Simulation summary

formula, space group, case, method, remark, result, expt.
BaSr2Ge3O9, #2, -, HSE06, -, calculated band gap 5.09 eV, -
Ti5MoNi4, P4/mmm, -, r²SCAN, -, energy of formation -0.30 eV per atom, -
calcium hydroxybromide, #12, -, r2SCAN+rVV10 shifted to the HSE06 gap, -, refractive index at 589 nm (at 17° from c) 1.75; refractive index at 589 nm (at 35° from a) 1.77; refractive index at 589 nm (along b) 1.77, -
Hf5CN4, #166, -, r²SCAN, -, elastic constant (C11) 494 GPa; elastic constant (C12) 152 GPa; elastic constant (C13) 174 GPa; elastic constant (C33) 471 GPa; elastic constant (C44) 201 GPa; elastic constant (C14) 39.2 GPa, -
Hg3GeO2F6, P-3m1, -, r2SCAN+rVV10, -, energy above hull 0.0 meV/atom; cohesive energy 3.21 eV/atom; density 7.10 g/cm³; formation energy with spin-orbit coupling -1.758 eV/atom, -
Cd4Te3S, #25, -, HSE06, -, calculated least direct gap 1.35 eV, -
MgInGa4, Immm, -, r²SCAN, -, resistivity times mean free path along worst axis 15.2 ×10⁻¹⁶ Ω m², -
Ta4NiCo, I422, "+1.5% uniaxial strain along [001], other dimensions held", GGA-PBEsol, without LO-TO splitting, top optical phonon 320 cm⁻¹, -
barium vanadium trisulfide, #9, "v_V× defect, V-rich", r²SCAN, -, unrelaxed formation energy 6.48 eV; change of net moment -3 μB, -
Sr2IrRhN2, Pmmm, -, GGA-PBEsol, -, "density of states within about 0.2 eV of the Fermi level 0.355 states/eV per atom; shear modulus (Hill average) 55.94 GPa; Young's modulus (Hill average) 144.3 GPa; Drude plasma energy (mean over directions) 5.301 eV; resistivity times mean free path, ρλ (mean over directions) 13.57 10⁻¹⁶ Ω m²; Poisson's ratio (Hill average) 0.290", -
La2Ni2Te, #187, -, r2SCAN+rVV10, -, "electrons per atom (filled shells, Te 5s) 1.6; band centre from the Fermi level (filled shells, Te 5s) -11.33 eV; electrons per atom (filled shells, Te 5p) 4.4; band centre from the Fermi level (filled shells, Te 5p) -2.99 eV", -
CaNiAl4, #51, -, r²SCAN, -, shear modulus 64.6 GPa; Young's modulus 152 GPa; Poisson ratio 0.18; density 3.28 g/cm³; hydrostatic bulk modulus 78.1 GPa; universal anisotropy index 0.26, -
NdCrB4, Pbam, -, HSE06, 4f levels left out, calculated band gap 0.00 eV, -
Sc3GeN2, #194, temperature: 300, HSE06, -, share of the heat-carrying phonons' scattering that is by four-phonon collisions at 300 K by the Boltzmann equation in HSE06 10.8 %; free path beyond which half of the heat is carried at 300 K by the Boltzmann equation in HSE06 47.3 nm, -
MgMoSe4, #15, -, rVV10, -, lowest optical phonon at the zone centre (negative if imaginary) -40.97 cm⁻¹, -
LuTaOs2, #225, -, r2SCAN+rVV10, -, density 18.29 g/cm³; energy above competing phases 41 meV/atom; cohesive energy 7.96 eV/atom; states at Fermi level 0.11 per eV per atom, -
TiV5C3, C2/m, -, r²SCAN, -, permittivity at 633 nm (ε1) 3.9; permittivity at 633 nm (ε2) 24, -
RbAgBe2F6, #15, -, r²SCAN, -, mean Bader basin volume (Rb) 23.3 Å³; mean Bader basin volume (Ag) 19.0 Å³; mean Bader basin volume (Be) 1.3 Å³; mean Bader basin volume (F) 15.1 Å³, -
HgCdS2, Pnma, -, r2SCAN+rVV10, -, mean Bader charge (Hg) 0.59 e; mean Bader charge (Cd) 0.98 e; mean Bader charge (S) -0.78 e, -
Cu2TeS3, Cc, -, r²SCAN, signs depend on the cell's orientation, piezoelectric stress coefficient (e31) 0.32 C/m²; piezoelectric stress coefficient (e32) 0.26 C/m²; piezoelectric stress coefficient (e33) 0.72 C/m²; piezoelectric stress coefficient (e35) 0.19 C/m², -
L12 HfRh3, -, -, GGA-PBE, -, energy of formation -0.72 eV per atom, -
AgHg2InSe4, #121, -, CAM-B3LYP, -, volume 29.0 Å³ per atom, -
Sr4Pd3Bi8, #115, -, r2SCAN+rVV10, -, wavelength (dip in reflectance) 420 nm; reflectance (dip in reflectance) 27 %, -
BeZn2CdSe4, P-42m, -, GGA-PBEsol, -, bulk modulus 64 GPa, -
Ba2Ag5AmS6, #12, -, r²SCAN, -, nearest neighbours (Ag–S) 2.40 Å; nearest neighbours (Am–S) 2.82 Å; nearest neighbours (Ba–S) 3.18 Å, -
C8H9NO, #2, -, r2SCAN+rVV10, -, volume 8.7 Å³ per atom, "volume 9.31 Å³/atom (153 K, diffraction)"
Cs3CdCl5, I4/mcm, "(100) surface, ending in Cs (out of CsCl2) over 2 Cl (out of CsCl2) and CsCdCl", r2SCAN+rVV10, -, surface energy 0.30 J/m², -
C13H14F3NO3, #4, -, r2SCAN+rVV10 shifted to the HSE06 gap, -, refractive index at long wavelengths 1.63; electronic permittivity 2.66; refractive index at 589 nm 1.66; birefringence at long wavelengths 0.097; birefringence at 589 nm 0.109; Abbe number 34, -
ScAl3C3, P63/mmc, -, HSE06+SOC, -, undoped Seebeck coefficient (600 K) -48 μV/K, -
BaRh2B2, #139, -, r²SCAN, -, net moment 0.00 μB per atom, -
Sr2In5Al3, #115, -, r²SCAN, -, width of hyperbolic range 0.11 eV; mean interband ε2 from 800 to 2500 nm 25, -
WPtAu, #129, -, r²SCAN, -, unscreened plasma energy of free electrons 5.68 eV; least unscreened plasma energy over polarisations 3.75 eV; plasmonic quality −ε1/ε2 at 633 nm 0.40; sunlight absorbed by an opaque piece 34 %; daylight through a 10 nm film 17 %; width of hyperbolic range 0.00 eV, -